formula	symmetry	case	lab value	functional	remark	result
Cd2K2O3	P2_1/c, no. 14	-	volume = 18.24 Å³/atom (diffraction)	r²SCAN	-	mean atomic volume 18.2 Å³ per atom
M'-lutetium tantalate	-	-	-	r²SCAN	-	inverse volume compressibility 114 GPa
WVTi2C4 (100) surface	I-4m2, no. 119	-	-	r²SCAN	-	surface energy per unit area 1.57 J m⁻²
RbKNpO4	I4mm	-	-	r²SCAN+U	-	E_hull 4 meV/atom; density ρ 5.58 g/cm^3
Si	-	H migration by the interstitial mechanism, diamond-cubic, charge -1	-	RPA+ on HSE06's orbitals	-	3D migration barrier 0.47 eV
h-boron nitride	P6_3/mmc, no. 194	applied [1-100]–[0001] shear of +4.5%	-	GFN1-xTB (tight binding)	-	lowest Γ-point phonon frequency excluding acoustic modes (imaginary reported as negative) 10.86 cm^-1
C8H16N2O6S	C2/c, no. 15	-	-	HSE06	-	calculated E_gap 4.26 eV
NiLa2	C2/m, no. 12	-	-	r²SCAN	metallic, and in good metals electrons carry most of the heat	bulk/shear modulus ratio 2.73; compressional wave velocity 2.73 km/s; speed of sound (transverse waves) 1.35 km/s; mean sound speed 1.52 km/s; Debye characteristic temperature 148 K; minimum lattice thermal conductivity κ_min 0.33 W m-1 K-1
NpLiRbCl6	P-31c, no. 163	-	-	r²SCAN+rVV10	-	Js 0.13 T
Zn3CdS2Se2	Cmm2, no. 35	-	-	PBEsol	-	calculated Eg^dir 1.212 eV
ordered Mg0.5Zn0.5Se	P-4m2, no. 115	-	-	PBEsol	without LO-TO splitting	ω_max(Γ) 303 cm^-1
Cr6HfGe6	Amm2, no. 38	-	-	r²SCAN	-	Fermi-level DOS including spin-orbit effects 0.49 per eV per atom
GaZnCuRu	F-43m, no. 216	-	-	r²SCAN	-	C_abs/V of a small sphere in water (400–700 nm) 23 μm²/μm³; C_abs/V of a small sphere in water (700–1350 nm) 6.2 μm²/μm³
B2 cobalt aluminide	-	-	bulk modulus = 162 GPa (CsCl type)	r²SCAN	-	bulk modulus B0 177 GPa
Rb2NaMnF6	I4/mmm	-	-	r²SCAN+U	-	basal-plane hole effective mass 16 m₀; mh* along c 6.4 m₀
ordered SrGe0.75Si0.25	Pmm2, no. 25	-	-	r²SCAN	-	elastic constant C44 27.9 GPa; elastic constant C55 27.8 GPa; elastic constant C66 46.0 GPa